| crystal | symmetry | case | functional | least direct gap by G0W0 from r2SCAN [eV] | excess of the least direct gap over the band gap by G0W0 from r2SCAN [eV] | observed |
|---|---|---|---|---|---|---|
| K2PtI6 | I4/m | start: r²SCAN | G0W0@r2SCAN | 2.06 | 0.11 | K2PtI6 (P4/mnc): band gap = 1.36 eV (powder) |